Calculated properties

formula; space group; case; observed; method; remark; result
CuGeSiP3; Cm; hole carriers; -; HSE06 with spin–orbit coupling; -; "S at carrier concentration 1e+18 cm⁻³ and T = 600 K 64 μV K⁻¹; S at carrier concentration 1e+19 cm⁻³ and T = 600 K 344 μV K⁻¹; S at carrier concentration 1e+20 cm⁻³ and T = 600 K 186 μV K⁻¹; S at carrier concentration 1e+21 cm⁻³ and T = 600 K 36 μV K⁻¹"
silver orthovanadate (Ag3VO4); Pnma; -; -; DFT (r2SCAN); -; r2SCAN electronic dielectric constant 5.20
La2Si2O7; P1; La vacancy, site 1a at 0.06 0.53 0.48; -; r²SCAN with HSE06 band edges; -; "no. of unpaired electrons for defect charge +1 0.00; no. of unpaired electrons for defect charge 0 1; no. of unpaired electrons for defect charge -1 0.00; no. of unpaired electrons for defect charge -2 1; no. of unpaired electrons for defect charge -3 0.00"
monolayer BiOI on Bi(0001); -; -; -; r²SCAN+rVV10 with HSE06 band edges; this method failed a lab check: a barrier's change between two contacts, against spectra; p-type SBH 2.38 eV
Li2CaSi; F-43m; -; -; DFT (LDA); -; enthalpy of formation -0.3 eV/atom
CaAgAuZn2; Imm2; -; -; DFT (r2SCAN); -; D(E_F) 0.35 per eV per atom
Mg2RuIn; P63/mmc; cadmium-on-indium substitution (CdIn), 1 in every 8 substituted; -; PET-MAD-S 1.6 (machine-learned potential); -; substitution energy 0.7 eV
CeMg2Si2-type BaPd2As2; -; (112)-oriented surface; -; DFT (r2SCAN); -; work function 3.4 eV
Ba4As2HBr; R-3m; -; -; PET-OMAD-S (machine-learned potential); -; lowest optical-branch frequency at the BZ center (negative for an imaginary mode) 31.00 cm-1
Sr/Al2O3 gate stack; -; -; -; DFT (r2SCAN); a learned potential made the glass; workfunction of the detached gate metal 2.545 eV
monoclinic zirconium oxide; P21/c; hafnium-on-zirconium substitution paired with a titanium-on-zirconium substitution (HfZr–TiZr); -; DFT (r2SCAN); -; "binding energy (> 0 is attractive) for Hf_Zr⁰ + Ti_Zr⁰ ⇌ (Hf_Zr–Ti_Zr)⁰ 0.00 eV; binding energy (> 0 is attractive) for Hf_Zr⁰ + Ti_Zr⁻¹ ⇌ (Hf_Zr–Ti_Zr)⁻¹ 0.00 eV; binding energy (> 0 is attractive) for Hf_Zr⁰ + Ti_Zr⁻² ⇌ (Hf_Zr–Ti_Zr)⁻² 0.01 eV"
CaGaF5; P212121; -; -; DFT (r2SCAN); -; m_e* 0.63 mₑ
Mn3SnC; Pm-3m; phosphorus-on-carbon substitution (PC), 1 in every 8 substituted; -; DFT (PBEsol); -; "D(E) averaged from about 0.4 eV below to about 0.4 eV above E_F 0.827 states/eV per atom; spin polarization near E_F -25.89 %; largest local magnetic moment (spin contribution) 1.058 μB"
BeSnAsP; I212121; antimony-on-tin substitution (SbSn); -; hybrid DFT (HSE06); -; "(0/+1) thermodynamic transition level above the valence band edge 1.08 eV; donor ionization energy (0/+1) 0.30 eV; acceptor ionization energy (-1/0) 1.35 eV; (-1/0) thermodynamic transition level below the conduction band edge 0.03 eV"
K3Mg2VF9; P-3m1; -; -; r²SCAN with spin–orbit coupling; -; spin magnetization 0.18 T
Na2Rh; Fm-3m; -; -; hybrid DFT (HSE06); doubtful: the run may have ended in a false, metastable or unconverged electronic or spin state; lowest optical-branch frequency at the BZ center (negative for an imaginary mode) 118.7 cm-1
Ta2Si; I4/mcm; Ga substituting for Ta, 1 in 16; -; hybrid DFT (HSE06); -; D(E) averaged from about 0.4 eV below to about 0.4 eV above E_F 0.406 states/eV per atom
KTaO3–KxAg1−xTaO3 (x = 0.5) heterointerface grown on SrTiO3(001); -; -; -; a dielectric-dependent hybrid with spin–orbit coupling; -; "valence band step from K0.5Ag0.5TaO3 to KTaO3 -0.465 eV; calculated bandgap of KTaO3 3.854 eV; calculated bandgap of K0.5Ag0.5TaO3 3.496 eV"
potassium indium double tungstate (KInW2O8); P-3m1; -; -; DFT (r2SCAN); -; "ΔE_hull 34 meV atom⁻¹; cohesive energy per atom 5.74 eV/atom; density ρ 5.05 g/cm^3; heat of formation with spin-orbit effects included -2.234 eV/atom"
CdZn3O4; P-4m2; (001) biaxial strain, ε = -2.25%; -; DFT (PBEsol); -; atomic volume 13 Å³ per atom
wolframite-type indium orthovanadate; -; silicon-on-vanadium substitution (Si_V); -; hybrid DFT (HSE06); -; "acceptor ionization energy (-1/0) 0.86 eV; (-1/0) thermodynamic transition level below the conduction band edge 2.18 eV"
BaSrAg2Te2F2; P4mm; potassium-on-barium substitution (KBa); -; hybrid DFT (HSE06); -; "acceptor ionization energy (-1/0) 0.07 eV; (-1/0) thermodynamic transition level below the conduction band edge 2.22 eV"
PtCuAl6; P4/mmm; -; -; EAM (force field); -; atomic volume 15 Å³ per atom
bcc elemental bismuth; -; (100)-oriented surface, Bi-terminated, with Bi beneath; Bi (R-3m): work function = 4.22 eV (photoelectric); r²SCAN+rVV10; -; work function 4.3 eV
Li2YInBr6; R3; -; -; r²SCAN+rVV10; -; energy spacing of the two uppermost valence bands 1.30 eV
ZnSe2O5; Pbcn; C on O's site, site 4c at 0 0.43 0.25; -; r²SCAN with HSE06 band edges; further charges may be stable; "(+3/+4) thermodynamic transition level above the valence band edge 0.69 eV; (+3/+4) thermodynamic transition level below the conduction band edge 3.72 eV; (+2/+3) thermodynamic transition level above the valence band edge 0.89 eV; (+2/+3) thermodynamic transition level below the conduction band edge 3.52 eV; (+1/+2) thermodynamic transition level above the valence band edge 1.42 eV; (+1/+2) thermodynamic transition level below the conduction band edge 2.99 eV"
α-Gd2NCl3; -; -; -; DFT (r2SCAN); -; "Pugh's ratio B/G 2.30; longitudinal wave velocity 4.33 km/s; speed of sound (transverse waves) 2.27 km/s; v_m 2.54 km/s; Θ_D 267 K; κ_L,min 0.62 W/(m K)"
Ca8Mg2In; Imm2; -; -; DFT (r2SCAN); -; "absolute value of the nuclear quadrupole coupling constant of indium 140 MHz; highest In NQR frequency 23.4 MHz"
distrontium copper trioxide (Sr2CuO3); Immm; (100) biaxial strain, ε = +1.5%; unstrained Sr2CuO3 (Immm): volume = 14.54 Å³/atom (diffraction); DFT (r2SCAN); -; atomic volume 15 Å³ per atom
BaRuNiAs2; I-4m2; -; -; DFT (PBEsol); -; atomic volume 20 Å³ per atom
Ni5Te8; C2/m; -; -; DFT (PBEsol); -; atomic volume 21 Å³ per atom
CsAlAsH; P3m1; (0001) biaxial strain, ε = +1.6%; -; evGW@r²SCAN; -; calculated smallest direct gap 3.362 eV